First-principles data

Sc2Bi4O9 (space group C2/m, #12) was studied in revTPSS (remark: doubtful: it includes the strain energy of another functional's geometry), where its ΔHf equals -1.85 eV/atom.
Within rev-vdW-DF2, W2SSe3 (space group P3m1, #156) is found to have a ΔHf of -0.65 eV/atom.
GeV3OS4 (space group P3, #143) was studied in r2SCAN+rVV10, where its ΔHf equals -1.22 eV/atom.
Within r²SCAN, Ti2FeCoPt2Al2 (space group P-4m2, #115) is found to have a ΔHf of -0.82 eV/atom.
Within r²SCAN, CaBi2MgCdI2Br10 (space group C2, #5) is found to have a ΔHf of -1.23 eV/atom.
Ti3Te5Se (space group P31m) was studied in HSE06+D3(BJ), where its ΔHf equals -0.90 eV/atom.
Within r²SCAN, Au3BiS4 (space group I-42m) is found to have a ΔHf of 0.05 eV/atom.
Rh5Zn2GaB2 (space group P4/mbm) was studied in r²SCAN, where its ΔHf equals -0.52 eV/atom.
Y6GeTe5 (space group P-3m1) was studied in r2SCAN+D4, where its ΔHf equals -1.51 eV/atom.
Within rev-vdW-DF2, high-temperature GeS2 is found to have a ΔHf of -0.33 eV/atom. Measurements on GeS2 (P21/c) find a formation enthalpy of -125 kJ/mol, or -0.431 eV per atom (at 298 K, by fluorine bomb calorimetry).
RbKSiSeS2 (space group C2/m) was studied in r2SCAN+rVV10, where its ΔHf equals -1.26 eV/atom.
HfSiTe3 (space group Pnma, #62) was studied in r2SCAN+rVV10, where its ΔHf equals -0.46 eV/atom.
Within HSE06+D3, MgCr2Te4 (space group Fd-3m, #227) is found to have a ΔHf of -0.71 eV/atom.
SrLaGe4 (space group I-4m2, #119) was studied in r²SCAN, where its ΔHf equals -0.65 eV/atom.
Within r2SCAN+rVV10, AgGaS2 (space group P3m1, #156) is found to have a ΔHf of -0.56 eV/atom. In experiments on AgGaS2 (I-42d), the formation enthalpy is -302.8 kJ/mol (298 K, EMF).
zinc-blende GaP (space group F-43m) was studied in r2SCAN+rVV10, where its ΔHf equals -0.52 eV/atom. Experiment gives it a formation enthalpy of -102.5 kJ/mol (cubic, 298 K).
Within r2SCAN+D4, C6H8O2N3Cl (space group P2_1/c, #14) is found to have a ΔHf of -0.33 eV/atom.
MoMnCo6 (space group P-6m2, #187) was studied in N12 (remark: doubtful: it includes the strain energy of another functional's geometry), where its ΔHf equals 0.03 eV/atom.
KAuS (space group Pnma) was studied in r2SCAN+SOC, where its ΔHf equals -0.87 eV/atom.
Within HSE06, LuPO4 (space group P4/nbm, #125) is found to have a ΔHf of -3.05 eV/atom. As measured, LuPO4 (I41/amd) has a formation enthalpy of -1956 kJ/mol (powder, 298.15 K, oxide-melt solution calorimetry).
Within r²SCAN, LaNaSeSO8 (space group P3m1, #156) is found to have a ΔHf of -1.97 eV/atom.
Y2S3 (space group R-3c) was studied in r2SCAN+rVV10, where its ΔHf equals -2.40 eV/atom. Measurements on Y2S3 (P21/m) find a formation enthalpy of -1180 kJ/mol (298 K).
Co2AlRu3Cu2 (space group I4mm, #107) was studied in PET-OMat-S (machine-learned potential), where its ΔHf equals 0.05 eV/atom.
NaLi2YP2 (space group P-3m1, #164) was studied in r²SCAN, where its ΔHf equals -1.09 eV/atom.